ordered ScGa0.5Al0.5 (Fm-3m, no. 225) was studied in DFT (PBEsol), where its ΔE_f equals -0.5 eV/atom.
Within r2SCAN+SOC, BaCa2PdO5 (Immm, no. 71) (remark: The undoped crystal's own electrons and holes change the coefficient by 10 μV/K or more up to 10²⁰ per cm³ at 300 K, up to 10²¹ at 600 K and up to 10²¹ at 900 K, and the second set's often at heavier doping and lower temperature too. Those values, of which some even have their sign reversed, hang on the overlap, and on giving electrons and holes the same relaxation time. r2SCAN can close a real gap. HSE06 gives these bands a gap of 1.29 eV) is found to have an undoped Seebeck coefficient at room temperature of -92 μV/K, an undoped Seebeck coefficient at 600 K of -136 μV/K and an undoped Seebeck coefficient at 900 K of -134 μV/K.
Within DFT (r2SCAN), NbSn2 (Fddd, no. 70) (at 300 K) is found to have a cubic anharmonic force as a percentage of the harmonic force at classical thermal displacements of 15, a Γ_4ph as a percentage of Γ_total for heat-carrying phonons of 12 and a coherences' conductivity κ_C as a percentage of total lattice thermal conductivity of 11.
Nb2Rh2InSb (I-42d, no. 122) was studied in DFT (r2SCAN) (remark: doubtful), where its average electron effective mass equals 0.25 m_0.
Within DFT (r2SCAN), Gd2SiO4Te (Pbcm) (at 300 K) is found to have a cubic anharmonic force as a percentage of the harmonic force at classical thermal displacements of 15, a Γ_4ph as a percentage of Γ_total for heat-carrying phonons of 9 and a coherences' conductivity κ_C as a percentage of total lattice thermal conductivity of 9.
Y2GeNbN5 (Cmc2_1, no. 36) was studied in DFT (r2SCAN), where its convex hull distance ΔE_hull equals 4 meV per atom, its cohesive energy of the solid equals 5.98 eV/atom and its theoretical density equals 6.31 g/cm3.
Conduction electrons in witherite (BaCO3) (Pnma, no. 62) was studied in r2SCAN+SOC, where its largest ratio of power factor to scattering time at 600 K equals 11 ×10¹⁰ W/(m K² s) and its largest ratio of power factor to scattering time at 900 K equals 19 ×10¹⁰ W/(m K² s).
The (01-13) surface of Nb4V3Mn11 (P-3m1) was studied in DFT (r2SCAN), where its surface energy per unit area equals 2.3 J/m2.
Within r2SCAN+rVV10, Tl3CrNp3Se8 (R-3m) is found to have a DOS at E_F with SOC of 0.17 per eV per atom.
Ba3Y2O6 (I4/mmm, no. 139) was studied in G0W0 from r2SCAN, where its calculated electronic energy gap E_g in the G0W0 approximation equals 4.38 eV.
Within HSE12s, Na2MoO2S2 (C2/c) is found to have a bulk modulus of 21 GPa.
Within HSE06+D3, Li2H6PtO6 (P-3) (-2.25% biaxial strain in the (0001) plane, other dimensions held) is found to have a lowest optical-branch frequency at the BZ center (negative for an imaginary mode) of 178.8 cm^-1.
SrPdPt2O6 (Cmmm, no. 65) (at 300 K) was studied in DFT (r2SCAN), where its a-axis lattice thermal conductivity of a single 100 nm grain equals 15 W m-1 K-1, its lattice thermal conductivity along the b axis within a single 100 nm grain equals 12 W m-1 K-1 and its intragrain lattice thermal conductivity along c for a grain size of 100 nm equals 24 W m-1 K-1.
Cs2HgNpBr6 (Pmmn, no. 59) was studied in r2SCAN+U, where its Np-projected spin moment magnitude from a calculation with spin-orbit coupling equals 2.84 Bohr magnetons.
Within DFT (r2SCAN), a single cobalt impurity atom in rock-salt TiC (remark: it replaces Ti) is found to have a heat of solution ΔH_sol at the solubility limit of 2.57 eV and a solute misfit volume of -3.8 Å³ per solute atom.
Within r2SCAN with HSE06 band edges, the point defect V_Ca in Ca3(PO4)2 (R-3m, no. 166) (site 6c at 0 0 0.2) (remark: further charges may be stable) is found to have a ZPL (e⁻ capture at q = -1) of 5.83 eV, a structural relaxation energy after a defect of charge -1 captures an electron of 1.62 eV, a mean phonon energy E_ph for capture of an electron by the -1 charge state of 79 meV, a lower bound on the Huang–Rhys factor S for electron capture in charge state -1 of 20.6, a classical energy barrier to non-radiative electron capture by the defect in charge state -1 of 2.75 eV and a PL band maximum ħω_max for radiative capture of a CBM electron in charge state -1 of 4.22 eV.
Within PET-OMAD-S+D3(BJ) (machine-learned potential), Zr3SeS5 (R3) (+1% biaxial strain in the (0001) plane) is found to have a V/N of 21 A^3/atom.
Within DFT (r2SCAN), HfCuSi (I4/mmm, no. 139) is found to have an interband ε_2 at 3 eV of 15 and an interband ε_2 at 5 eV of 9.6.
Within DFT (r2SCAN), YUPt6 (P4/mmm, no. 123) is found to have a real part of the dielectric function at 633 nm of 26 and an ε″(633 nm) of 21.
Within DFT (r2SCAN), Ag2MgInS4 (I-4) is found to have an intensity reflection coefficient at 450 nm of 16 %, an intensity reflection coefficient at 550 nm of 12 %, an intensity reflection coefficient at 633 nm of 11 % and an intensity reflection coefficient at 650 nm of 10 %.
Within DFT (r2SCAN), Ca2SnMoO6 (P2_1/c, no. 14) is found to have a bulk modulus of 173 GPa.
a film of Pt(111) on BaO-ended cubic perovskite-structured BaSnO3(001) was studied in r2SCAN+rVV10 (remark: this method failed a lab check: a work of adhesion's change between two substrates), where its interfacial work of separation equals 0.87 J/m2, its work of adhesion (capped at twice the metal surface energy) equals 0.87 J/m2 and its equilibrium wetting angle θ_eq equals 126 degrees.
HoScS3 (Pnma, no. 62) was studied in DFT (r2SCAN), where its optical permittivity ε_opt equals 7.25, its ionic dielectric constant ε_ion equals 12.9, its n equals 2.69, its birefringence equals 0.084, its sub-bandgap reflectance equals 0.210 and its optical polarizability equals 17.0 Å³ per formula unit.
Within DFT (PBEsol), YZnSn2 (P4/nmm, no. 129) (+0.5% biaxial strain in the (001) plane) is found to have a lowest optical-branch frequency at the BZ center (negative for an imaginary mode) of 55.88 cm^-1.
Within r2SCAN+rVV10, TaMoS4 (Pmma, no. 51) is found to have a V/N of 19 A^3/atom.
Rb2AgBrCl6 (I4/mmm, no. 139) was studied in r2SCAN+rVV10, where its average electron effective mass equals 0.29 m_0.
SrCaNi4Si2 (P-6m2) was studied in DFT (r2SCAN), where its free-carrier plasma energy without interband screening equals 5.48 eV, its minimum unscreened plasma energy over polarizations equals 1.68 eV, its energy of the lowest plasmon mode equals 4.19 eV, its energy width of the transparent range above the plasmon equals 0.00 eV, its −ε_1/ε_2 at 633 nm equals 0.16 and its opaque-surface solar absorptance α_sol equals 41 %.
The point defect Co_Mg in Mg2ZnP2 (P3m1, no. 156) (site 1a at 0 0 0) was studied in r2SCAN with HSE06 band edges (remark: further charges may be stable), where its emission FWHM at room temperature for hole capture in charge state -1 equals 0.36 eV.
Recoil-free γ-ray resonance absorption by ruthenium-99 in Ta2WRu5B2 (P4/mbm, no. 127) was studied in DFT (r2SCAN), where its average isomer shift relative to Ru metal equals -0.10 mm/s.
double perovskite Ca2NiWO6 was studied in r2SCAN+U, where its average on-site force constant of Ca equals 124 N/m, its average on-site force constant of Ni equals 185 N/m, its average on-site force constant of W equals 641 N/m and its average on-site force constant of O equals 215 N/m.
LuMn6Ge6 (P6/mmm, no. 191) was studied in DFT (r2SCAN), where its highest magnetic moment on any atom equals 2.43 Bohr magnetons, its saturation magnetisation μ_0M_s equals 0.00 T, its magnitude of the spin polarization at the Fermi level equals 0.00 % and its energetic preference for ferromagnetism over the lowest-lying alternative ordering equals -21 meV per magnetic atom. Experimentally, it has an ordered moment of 1.86 μB (for Mn, 300 K, neutron powder diffraction).
The (001) surface of Hf6CuZn5 (Immm) (6.9 Å film) was studied in r2SCAN+SOC (remark: doubtful: it includes the strain energy of another functional's geometry), where its surface energy per unit area equals 1.9 J/m2.